* MgTe (F-43m): the RPA on formation and cohesion (on r2SCAN's orbitals) atomisation energy per atom within the random phase approximation (RPA) 2.90 eV/atom, RPA-calculated E_form -1.103 eV/atom [experiment: MgTe (P63mc): formation enthalpy = -208 kJ/mol (powder, tabulated experimental enthalpy); MgTe (phase not stated): cohesive energy = 2.86 eV per atom (heats of formation)]
* ordered In0.875Al0.125Sb(110) (F-43m): RPBE (remark: relaxed again to a volume 9% larger than its try's) H adsorption energy (RPBE) 0.54 eV
* Sr3BiI3 (Pm-3m): r2SCAN+rVV10 shifted to the HSE06 gap static refractive index n(0) 2.28, high-frequency dielectric constant ε∞ 5.22, optical constant n at 589 nm 2.67, lowest photon energy with direct absorption coefficient α_dir ≥ 1 μm⁻¹ 1.86 eV, theoretical absorption edge offset above Eg 0.01 eV, lowest photon energy with direct absorption coefficient α_dir ≥ 10 μm⁻¹ 2.38 eV
* EuZn (Pm-3m): PBEsol room-temperature resistivity 23 μΩ-cm
* SrPdCuGe2 (I-4m2): r2SCAN formation enthalpy -0.6 eV/atom
* Au4In3GaO8 (P-3m1): PET-MAD-S 1.6 (machine-learned potential) volume per atom 14 Å^3/atom
* RbSrCoH6 (F-43m): r2SCAN hull distance 1 meV atom⁻¹, cohesive energy 2.78 eV/atom, calculated density 3.44 g cm⁻³
* Rb2PbO3 (Cmc2_1): r2SCAN frequency of the strongest IR mode 367 1/cm, intensity of the strongest infrared line 766 km/mol, sum of IR intensities 2451 km/mol, highest polar LO phonon frequency 615 1/cm
* Yb5Si4 (Pnma): r2SCAN shortest Si–Si bond length 2.41 Å, minimum ytterbium–silicon bond distance d_min 2.87 Å
* chalcopyrite AgInTe2, indium-on-tellurium antisite defect (In_Te), at the chemical potential limit most favorable to the defect: r2SCAN+rVV10 with HSE06 band edges formation energy ΔEf with the Fermi level at the center of the bandgap 2.00 eV
* BiAlSe3 (Ama2): HSE06 theoretical monolayer band gap 2.47 eV
* Zn2SiS4 (I-4): r2SCAN+rVV10 rigidity modulus 34 GPa, Young's modulus 85 GPa